Computed values

compound & space group & system & method & volume per atom [Å³/atom] & lab value \\
\hline
Sc7In3N2 & Cmmm & - & r2SCAN & 18.6 & - \\
Y$_{5}$SiBi$_{2}$ & Pnma & - & r2SCAN+rVV10 & 27.7 & - \\
FeGa$_{2}$S$_{5}$ & Pmn2$_{1}$ & - & r2SCAN+rVV10 & 18.2 & - \\
MgZrO3 & R3c & - & r2SCAN+rVV10 & 11.4 & - \\
FeHfTe & F-43m & - & r2SCAN & 18.2 & - \\
NdFeGe$_{2}$ & P2$_{1}$/m & - & r2SCAN & 19.3 & - \\
LiAc$_{2}$CoO$_{6}$ & I4/mmm & - & r2SCAN+U & 11.8 & - \\
Sr$_{3}$Au$_{6}$Zn$_{3}$AlGa$_{2}$ & F222 & (010) biaxial strain, ε = -0.5% & r2SCAN & 21.5 & - \\
Hf2Ta2InGa & P2/m & 1 + 1 superlattice & r2SCAN & 19.3 & - \\
CdHg3Zn3Te7 & R3m & +2.4% biaxial strain in the (0001) plane & SevenNet-l3i5 (machine-learned potential) & 34.7 & - \\
MgZrN2 & I41/amd & - & PBEsol & 11.3 & - \\
InB$_{3}$N$_{2}$As$_{2}$ & P$\bar{6}$m2 & - & rev-vdW-DF2 & 17.6 & - \\
Ti3Ru4Al & I4/mmm & - & r2SCAN & 14.1 & - \\
RbAgCoBr$_{5}$ & C2/c & - & r2SCAN+U+rVV10 & 31.3 & - \\
Mg14HfZr & Pm & - & r2SCAN & 22.3 & - \\
AuZn$_{2}$Ga & R3m & - & r2SCAN+SOC & 17.3 & - \\
BaAg$_{2}$Al & R$\bar{3}$m & - & MS2 & 26.5 & - \\
Ba$_{2}$ScTaO$_{6}$ & C2/m & - & r2SCAN & 14.0 & - \\
ZrBi2H & R3m & - & optB86b-vdW & 22.3 & - \\
MnV$_{2}$O$_{6}$ (manganese(II) metavanadate) & P$\bar{3}$1m & - & r2SCAN+U & 10.2 & MnV2O6 (C2/m): volume 11.39 Å³/atom (diffraction) \\
ZrSe$_{3}$ (zirconium triselenide) & P2$_{1}$/m & - & r2SCAN+rVV10 & 24.1 & volume 23.89 Å³/atom (diffraction) \\
Ti2PdN & R3m & - & r2SCAN+rVV10 & 12.6 & - \\
Y2C3N6 & C2/m & -2.4% biaxial strain in the (001) plane & PBEsol & 12.0 & - \\
SrYF$_{5}$ & C2/c & - & r2SCAN & 13.6 & - \\
K$_{2}$TbDySe$_{4}$ & P2/m & - & r2SCAN+rVV10 & 28.5 & - \\
YMnAl & Imma & - & r2SCAN & 20.2 & - \\
AlInGa4P4Sb2 & C2, monoclinic & - & PET-OMat-S (machine-learned potential) & 24.6 & - \\
LuNbO$_{4}$ (lutetium orthoniobate) & C2/m & - & r2SCAN & 14.8 & - \\
NiGaCrO$_{4}$ & P4$_{1}$22 & - & r2SCAN+U & 10.1 & - \\
Ca$_{2}$ZnN$_{2}$ & I4/mmm & - & HSEsol & 15.6 & volume 16.26 Å³/atom (diffraction) \\
V3CuAg & Cmcm & - & N12 & 13.6 & - \\
YSc$_{2}$AlN$_{4}$ & R$\bar{3}$m & (10$\bar{1}$0) biaxial strain, ε = -0.8% & PBEsol & 11.1 & - \\